| formula | symmetry | case | theory | result | measured |
|---|---|---|---|---|---|
| orthoferrite SmFeO3 | Pnma | - | r2SCAN+U | ΔEf -2.84 eV atom⁻¹ | formation enthalpy = -1355 kJ/mol (298.15 K, solid-state electrochemical cells and DSC) |
| Ac4Ni3FeO12 | #2 | - | r2SCAN+U | mean Bader charge on nickel atoms 1.42 e; mean Bader charge on iron atoms 1.93 e; mean Bader charge on actinium atoms 2.29 e; mean Bader charge on oxygen atoms -1.28 e | - |
| Cs2Pb5B4Se12 | #1 | - | r2SCAN+rVV10 | density ρ 5.38 g cm⁻³; formation energy with respect to competing phases 100 meV/atom; atomisation energy per atom 3.77 eV atom⁻¹ | - |
| La4Zn2Ga | #166 | - | r2SCAN | σ_abs/V for a small spherical nanoparticle in water at λ = 400–700 nm 18 μm²/μm³; σ_abs/V for a small spherical nanoparticle in water at λ = 700–1350 nm 5.1 μm²/μm³ | - |
| TlTi2Cl6 | #12 | - | r2SCAN+U+rVV10 | effective hole mass parallel to b 3.3 m0; hole eff. mass (20° from [10−1]) 4.8 m0; hole eff. mass (13° from [101]) 30 m0 | - |
| C7H8Cl2O4 | #5 | - | r2SCAN+rVV10 | distance to the convex hull 270 meV/atom; atomisation energy per atom 4.57 eV atom⁻¹; density ρ 1.64 g cm⁻³ | - |
| monolayer SnSe on 1T-TaSe2 | - | - | r2SCAN+rVV10 | work of adhesion W_adh for rigid separation 0.385 J m-2; interlayer distance 3.128 angstrom; contact work function 4.840 eV | - |
| AlBN2 | Pmc21 | at 4 GPa | WC | volume per atom 8.0 Å^3/atom | - |
| CaNi8In3 | #160 | - | r2SCAN | DOS(EF) 0.83 per eV per atom | - |
| (001) TiVO4 surface | #51 | film thickness 9.4 Å | MACE-MPA-0 (machine-learned potential) | surface energy σ 1.10 J m-2 | - |
| LiLa(CN2)2 | P21/m | - | HSE06 | volume per atom 12.8 Å^3/atom | - |
| alpha-TiCr2 | - | +3% isotropic strain within the (001) plane | HSE06 | minimum optical phonon frequency ω_min at the Γ point (imaginary modes negative) 225.2 1/cm | - |